Simulation summary

Calculations on alpha-thorium with r2SCAN meta-GGA yield a second-order elastic constant C11 of 87.9 GPa, a second-order elastic constant C12 of 39.7 GPa and a second-order elastic constant C44 of 59.8 GPa. When it is measured, the C11 is 75.3 GPa (cubic, single crystal, 300 K), the C12 is 48.9 GPa (single crystal, 298 K, adiabatic) and the C44 is 47.8 GPa (single crystal, 300 K, ultrasonic resonance and pulse-echo).
With r2SCAN meta-GGA, we obtain for Hf2ZrNiRh2Al3 [Amm2, no. 38] a second-order elastic constant C44 of 70.4 GPa, a second-order elastic constant C55 of 98.8 GPa and a second-order elastic constant C66 of 94.1 GPa.